Calculated properties

Compound	Space group	Theory	Remark	Highest phonon wavenumber at q = 0 (without LO–TO splitting) [cm⁻¹]	experimental value
orthorhombic manganese ditelluride	Pnnm, orthorhombic	PET-OMat-S (machine-learned potential)	without LO-TO splitting	265	MnTe2 (Pa-3): highest zone-centre phonon = 183 cm⁻¹ (single crystal, polarised Raman scattering)
tetragonal intermetallic ZrCrIr6	P4/mmm, tetragonal	MACE-MPA-0 (machine-learned potential)	without LO-TO splitting	220	-